GGA-PBEsol predicts that BaSrScTiO6 (F-43m, No. 216) has a Voigt-Reuss-Hill Poisson ratio ν_VRH of 0.268, a longitudinal wave velocity of the polycrystalline aggregate of 7.103 km s⁻¹, a shear sound speed (polycrystalline) of 4.001 km s⁻¹ and a Debye temperature from elastic wave velocities of 563.4 K.

GGA-PBEsol predicts that Rb3TeH (Pm-3m, No. 221) has a Voigt-Reuss-Hill Poisson ratio ν_VRH of 0.203, a longitudinal wave velocity of the polycrystalline aggregate of 2.787 km s⁻¹, a shear sound speed (polycrystalline) of 1.701 km s⁻¹ and a Debye temperature from elastic wave velocities of 172.7 K.

N12 predicts that Y3SiN (Pm-3m, No. 221) has a Voigt-Reuss-Hill Poisson ratio ν_VRH of 0.226, a longitudinal wave velocity of the polycrystalline aggregate of 6.335 km s⁻¹, a shear sound speed (polycrystalline) of 3.768 km s⁻¹ and a Debye temperature from elastic wave velocities of 460.4 K.

GGA-PBEsol predicts that Mg2RuH6 (Fm-3m, No. 225) has a Voigt-Reuss-Hill Poisson ratio ν_VRH of 0.218, a longitudinal wave velocity of the polycrystalline aggregate of 6.561 km s⁻¹, a shear sound speed (polycrystalline) of 3.939 km s⁻¹ and a Debye temperature from elastic wave velocities of 652.1 K.

r²SCAN gives Ca2AlNbO6 (Fm-3m, No. 225) a Voigt-Reuss-Hill Poisson ratio ν_VRH of 0.253, a longitudinal wave velocity of the polycrystalline aggregate of 8.874 km s⁻¹, a shear sound speed (polycrystalline) of 5.106 km s⁻¹ and a Debye temperature from elastic wave velocities of 752.8 K.

DFT-LDA gives KVBr6 (F-43m, No. 216) a Voigt-Reuss-Hill Poisson ratio ν_VRH of 0.420, a longitudinal wave velocity of the polycrystalline aggregate of 2.466 km s⁻¹, a shear sound speed (polycrystalline) of 0.914 km s⁻¹ and a Debye temperature from elastic wave velocities of 99.75 K.

GGA-PBEsol gives V7Pt (Im-3m, No. 229) a Voigt-Reuss-Hill Poisson ratio ν_VRH of 0.353, a longitudinal wave velocity of the polycrystalline aggregate of 6.024 km s⁻¹, a shear sound speed (polycrystalline) of 2.874 km s⁻¹ and a Debye temperature from elastic wave velocities of 408.4 K.

r²SCAN gives TiRuRhTl (F-43m, No. 216) (keeping the TiRuRhAl lattice) a Voigt-Reuss-Hill Poisson ratio ν_VRH of 0.354, a longitudinal wave velocity of the polycrystalline aggregate of 6.216 km s⁻¹, a shear sound speed (polycrystalline) of 2.953 km s⁻¹ and a Debye temperature from elastic wave velocities of 411.7 K.

vdW-DF3-opt1 gives NaLi3HfS4 (P-43m) a Voigt-Reuss-Hill Poisson ratio ν_VRH of 0.355, a longitudinal wave velocity of the polycrystalline aggregate of 3.567 km s⁻¹, a shear sound speed (polycrystalline) of 1.692 km s⁻¹ and a Debye temperature from elastic wave velocities of 197.2 K.

r²SCAN gives Cs2LiSbCl6 (Fm-3m, No. 225) a Voigt-Reuss-Hill Poisson ratio ν_VRH of 0.272, a longitudinal wave velocity of the polycrystalline aggregate of 3.420 km s⁻¹, a shear sound speed (polycrystalline) of 1.914 km s⁻¹ and a Debye temperature from elastic wave velocities of 206.3 K.

GGA-PBEsol gives cubic diamond (C) a Voigt-Reuss-Hill Poisson ratio ν_VRH of 0.080, an empirically estimated Vickers hardness of 79.43 GPa, a longitudinal wave velocity of the polycrystalline aggregate of 18.02 km s⁻¹, a shear sound speed (polycrystalline) of 12.18 km s⁻¹ and a Debye temperature from elastic wave velocities of 2225 K. In experiments on it, the Poisson's ratio is 0.07 (diamond, 298 K), the microindentation hardness is 100 GPa (diamond), the longitudinal speed of sound is 18350 m/s (diamond, 293 K), the transverse speed of sound is 12.35 km/s (295 K, Voigt-Reuss-Hill average of measured elastic constants) and the Debye temperature is 1860 K (diamond).